DFT results

Compound & Space group & Case & experiment & Functional & Remark & Result \\
\hline
Bi3In5S12 & C2/m & - & - & r2SCAN shifted to the HSE06 gap & - & theoretical absorption onset relative to the band gap 0.31 eV; direct-transition absorption onset at α = 10 × 10⁴ cm⁻¹ 2.84 eV; direct-transition absorption coefficient α(589 nm) 0.00 per μm; limiting efficiency of a 0.5-micrometre-thick solar cell based on the direct absorption spectrum 14.1 % \\
intermetallic NbW$_4$Mo & C2/m & -1.5% [010] uniaxial strain & - & vdW-DF2 & - & electronic density of states near the Fermi level (within about 0.2 eV) 0.440 states/eV per atom; strain energy 3.533 meV/atom; uniaxial tensile stress (negative in compression) -4.193 GPa \\
tungsten molybdenum selenide WMo$_2$Se$_6$ & P$\bar{6}$m2 & - & - & r2SCAN and r2SCAN+rVV10 & - & ε$_s$ 12.1 \\
zinc magnesium selenide ZnMgSe$_2$ & Pmc2$_1$ & - & - & GGA-PBEsol & - & transverse wave speed c$_T$ in a polycrystalline solid 2.135 km s⁻¹; elastic-constant Debye temperature T$_D$ 246.7 K \\
Sc$_8$CN$_3$S$_3$ & R$\bar{3}$m & - & - & r²SCAN & - & abs. cross section per particle volume (small sphere in water, 400–700 nm) 16 μm²/μm³; abs. cross section per particle volume (small sphere in water, 700–1350 nm) 16 μm²/μm³ \\
barium gallium nitride BaGaN & C2/m & (20$\bar{1}$) slab, Ba-terminated, with Ga beneath & - & r²SCAN & - & surface energy per unit area 0.88 J/m2 \\
potassium chromium oxide K$_4$CrO$_4$ & P$\bar{1}$ & - & - & r²SCAN & the magnetic order is undecided & maximum atomic magnetic moment μ$_{max}$ 1.49 μB; saturation magnetic polarisation J$_s$ 0.00 T; E(lowest non-FM order) − E(FM) 0.0 meV per magnetic atom \\
LaOsSi & P4/nmm & - & - & r²SCAN & - & density of states at the Fermi energy including spin-orbit interaction 0.78 per eV per atom; cohesive energy with SOC 6.12 eV/atom \\
manganese cobalt boride Mn$_3$CoB$_4$ & Imm2 & - & - & r²SCAN & - & ρ 6.69 g cm⁻³; energy above the convex hull of competing phases 37 meV/atom; cohesive energy (E$_{coh}$) 5.28 eV/atom; Fermi-level density of states 0.32 per eV per atom \\
C15 ZrCo$_2$ & - & - & bulk modulus 153 GPa & r²SCAN & - & incompressibility 201 GPa \\
LiSnSbS$_4$ & Imma & - & - & r2SCAN shifted to the HSE06 gap & - & theoretical absorption onset relative to the band gap 1.06 eV; direct-transition absorption onset at α = 10 × 10⁴ cm⁻¹ 1.90 eV; direct-transition absorption coefficient α(589 nm) 13 per μm; limiting efficiency of a 0.5-micrometre-thick solar cell based on the direct absorption spectrum 5.7 % \\
amorphous As$_{21}$Ge$_{30}$S$_{22}$Te$_{27}$ & - & - & - & r²SCAN & a learned potential made the glass & static dielectric constant ε$_0$ 16.787 \\
YSn2Ge & P4/mmm & - & - & r²SCAN & - & energy width ΔE of the hyperbolic window 0.00 eV; ⟨ε$_2$^inter⟩ (800–2500 nm) 53 \\
CsYbCl3 & Pm-3m & - & - & r2SCAN+rVV10 & - & incompressibility 31 GPa \\
hafnium niobium carbide Hf$_4$NbC$_4$ & I4/m & (110) slab, Nb-terminated, with HfC beneath & - & r²SCAN & - & E$_{vac}$ − E$_F$ 2.82 eV \\
delafossite PdCoO$_2$ & R$\bar{3}$m & (10$\bar{1}$0)-plane biaxial strain: -1.6% & - & GGA-PBEsol & - & cell volume per atom 9.9 Å³ per atom \\
mercury rhodium selenide HgRh$_2$Se$_4$ & Fd$\bar{3}$m & Hg-site Tb (Tb$_\text{Hg}$), Δμ at the growth limit of lowest defect ΔH$_f$ & - & r2SCAN with HSE06 band edges & further charges may be stable & formation energy in the +1 charge state with the Fermi level at the valence band maximum 0.90 eV; formation energy in the 0 charge state with the Fermi level at the valence band maximum 1.84 eV \\
intermetallic Y$_2$Cu$_2$Sn$_3$ & Cmcm & - & - & r²SCAN & - & average Bader volume of Y 17.1 Å^3; average Bader volume of Cu 16.1 Å^3; average Bader volume of Sn 29.1 Å^3 \\
yttrium scandium gallium nitride Y$_2$ScGaN$_4$ & Pmmm & with the lattice vectors of Y$_2$ScInN$_4$ & - & PET-MAD-S 1.6 (machine-learned potential) & without LO-TO splitting & maximum zone-center phonon frequency (no LO-TO splitting) 605 cm^-1 \\
rubidium cobalt scandium sulfide RbCoScS$_3$ & P2$_1$/m & - & - & HSE & - & theoretical minimum direct band gap 2.74 eV \\
titanium zirconium vanadium telluride TiZrVTe$_6$ & Cm & (001)-plane biaxial strain: +1.6% & - & MS-PBEl & - & total magnetic moment per atom 0.19 μB per atom \\
α-Sn & Fd-3m & -1.2% biaxial strain in the (001) plane & unstrained Sn (Fd-3m): volume 34.19 Å³/atom (diffraction) & r²SCAN & - & cell volume per atom 35.0 Å³ per atom \\
intermetallic ZrPdAl$_2$ & P4/mmm & - & - & r²SCAN & - & Zr-site V$_{zz}$ 3.56 ×10²¹ V/m²; (V$_{xx}$ − V$_{yy}$)/V$_{zz}$ at the Zr site 0.00; Zr quadrupolar coupling magnitude 15.1 MHz; maximum zirconium nuclear quadrupole resonance (NQR) frequency 4.54 MHz; Pd-site V$_{zz}$ 0.87 ×10²¹ V/m²; (V$_{xx}$ − V$_{yy}$)/V$_{zz}$ at the Pd site 0.00 \\
rubidium barium neptunium selenide Rb$_3$Ba$_2$NpSe$_6$ & C2/m & - & - & r2SCAN+rVV10 & - & Ba-site V$_{zz}$ 6.05 ×10²¹ V/m²; (V$_{xx}$ − V$_{yy}$)/V$_{zz}$ at the Ba site 0.07; Ba quadrupolar coupling magnitude 34.5 MHz; maximum barium nuclear quadrupole resonance (NQR) frequency 17.3 MHz \\